r2SCAN predicts that KAg3Mn(CN)6 (space group P312) has a bulk modulus of 27 GPa.
r2SCAN+U+rVV10 shifted to the HSE06 gap predicts that CsKCoCl4 (space group P21/m) has a refractive index at long wavelengths of 1.65, an electronic permittivity of 2.73, a refractive index at 589 nm of 1.68, a birefringence at long wavelengths of 0.012, a birefringence at 589 nm of 0.012 and a Abbe number of 42.
r2SCAN predicts that tetragonal TiCoIr6 (space group P4/mmm, #123) has a sizes of spin moments (with spin-orbit coupling, Co) of 2.18 μB.
r2SCAN predicts that orthorhombic KPaUO6 (space group Imma, #74) has a volume of 19.9 Å³/atom.
r2SCAN+rVV10 gives Y6CoBr10 (space group P-1) a bulk modulus of 24 GPa.
r2SCAN + SOC predicts that trigonal Fe2Te (space group P-3m1, #164) has an orbital moments (spins along a, Te) of -0.008 μB.
G₀W₀@r2SCAN predicts that alpha-NiS (start: r²SCAN) has a band gap by G0W0 from r2SCAN of 1.23 eV, a least direct gap within one spin by G0W0 from r2SCAN of 1.46 eV, a splitting of the conduction edge between the spins by G0W0 from r2SCAN of 0.00 eV and a splitting of the valence edge between the spins by G0W0 from r2SCAN of 0.00 eV. When it is measured, the band gap is 0.15 eV (hexagonal NiAs-type, low-temperature phase, single crystal, optical reflectivity).
r2SCAN+rVV10 predicts that the orthorhombic FeTe (001) surface (space group Cmme, #67) (outermost layer Te, subsurface 2 Fe) has a cleavage energy of 22.5 meV/Å² and a tensile surface stress averaged over directions of 0.0 N/m.
evGW@r2SCAN gives tetragonal AlP (space group P4_2/mnm, #136) (uniaxially strained by +3% along [001], zero transverse strain) a computed band gap of 2.50 eV. Experimentally, unstrained AlP (F-43m) has a band gap of 2.45 eV (300 K).
MACE-MPA-0 (machine-learned potential) predicts that tetragonal Mg5OTe4 (space group I-4m2, #119) has an elastic constant C44 of 11.83 GPa, a Poisson's ratio (Hill average) of 0.343, a longitudinal speed of sound in a polycrystal of 3.886 km/s, a transverse speed of sound in a polycrystal of 1.901 km/s and an elastic Debye temperature of 209.1 K.
r2SCAN predicts that PaPd6Tl (space group P4/mmm) has a colour CIELAB (L*) of 80, a colour CIELAB (a*) of -1, a colour CIELAB (b*) of 1 and a colour CIELAB (C*) of 1.
r2SCAN gives tetragonal Sc2Co5CuB2 (space group P4/mbm, #127) a net moment of 0.00 μB/atom.
PBEsol gives RaMnTeO6 (space group P312) (at 4 GPa) a mean electron mass of 0.87 m_e.
SCAN gives hexagonal Zr2Se (space group P6_3/mmc, #194) a volume of 21.8 Å³/atom. Experimentally, Zr2Se (Pnnm) has a volume of 19.98 Å³/atom (diffraction).
r2SCAN predicts that orthorhombic Cu5Al3 (space group Cmmm, #65) has a states at the Fermi level of 0.18 per eV per atom.
r2SCAN predicts that tetragonal Fe2Rh4ZnAl (space group P4/mmm, #123) has a unscreened plasma energy of free electrons of 4.19 eV, a lowest plasmon of 16.89 eV, a sunlight absorbed by an opaque piece of 43 %, a daylight through a 10 nm film of 14 %, a width of hyperbolic range of 0.00 eV and a mean interband ε2 from 800 to 2500 nm of 18.